Simulation summary

According to MACE-MPA-0 (machine-learned potential), trigonal Ga₃SbN₃As [P3m1] (on the lattice of Ga3AlN3As) (remark: doubtful: this method may have relaxed the cell to another structure than the given one; without LO-TO splitting) has a highest zone-center phonon of 636 cm-1.

At the MACE-MPA-0 (machine-learned potential) level, monoclinic CsAgLi₂Sn₂S₄ [Cm] (remark: without LO-TO splitting) shows a highest zone-center phonon of 457 cm-1.

At the Stillinger-Weber (force field) level, monoclinic CdHg₂S₃ [Cc] (remark: without LO-TO splitting) shows a highest zone-center phonon of 362 cm-1.

At the HISS level, rock-salt InAs [Fm-3m] (+2% biaxial strain in the (001) plane, other dimensions held) (remark: without LO-TO splitting) shows a highest zone-center phonon of 115 cm-1. In experiments on unstrained InAs (F-43m), the highest zone-centre phonon is 215 cm⁻¹ (polycrystal, far-infrared reflectivity).

According to DFT (r2SCAN), GaAl5N6 [P3m1] (-1% uniaxial strain along [0001]) (remark: without LO-TO splitting) has a highest zone-center phonon of 891 cm-1.

At the B3LYP level, LiScNiSi [F-43m] (remark: without LO-TO splitting) shows a highest zone-center phonon of 431 cm-1.

At the DFT (r2SCAN) level, Nb2PtAl3 [Cmmm] (remark: without LO-TO splitting) shows a highest zone-center phonon of 344 cm-1.

At the DFT-PBEsol level, hexagonal BaAu₂Si [P6₃/mmc] (remark: without LO-TO splitting) shows a highest zone-center phonon of 232 cm-1.